Calculated properties

GaCoF6 (R-3), +1.5% strain along [0001], no Poisson relaxation / DFT-HSE06 / largest single-site spin moment (m_max): 3.344 Bohr magnetons
(110)-oriented Fe2HfF8 surface (I-42m), 10.4 Å thick / r2SCAN+rVV10 / largest single-site spin moment (m_max): 3.559 Bohr magnetons
CuFeO2 (C2/m), +2.4% biaxial strain in the (001) plane / LDA+U / largest single-site spin moment (m_max): 4.133 Bohr magnetons [experiment: unstrained CuFeO2 (C2/m): ordered moment = 4.17 μB (for Fe, 4 K, neutron powder diffraction)]
BaMnP2Se8 (P-3) / WC / largest single-site spin moment (m_max): 3.103 Bohr magnetons
Ac2VAlO6 (Fm-3m) / r2SCAN+rVV10 / largest single-site spin moment (m_max): 1.619 Bohr magnetons
ScNiNO (Pmmm) / DFT-HSE06 / largest single-site spin moment (m_max): 1.602 Bohr magnetons
Al2BP3 (Cm), neutral B vacancy (site 2 of 2), 72-atom cell / DFT (LDA) / largest single-site spin moment (m_max): 0.161 Bohr magnetons
Cd4MnSe2Te3 (Imm2) / r2SCAN0 (remark: not the ground state) / largest single-site spin moment (m_max): 4.705 Bohr magnetons
Mg2EuAs2 (P-3m1) / PBEsol+D3(BJ)+U / largest single-site spin moment (m_max): 6.733 Bohr magnetons
ZrTaNbMoS8 (Pmm2) / HSE12s / largest single-site spin moment (m_max): 0.478 Bohr magnetons
Na2MnGeO4 (Pc) / DFT (LDA) / largest single-site spin moment (m_max): 4.709 Bohr magnetons
(110)-oriented TiVO4 surface (I41md), 11.4 Å thick / r2SCAN+D3(BJ) / largest single-site spin moment (m_max): 1.294 Bohr magnetons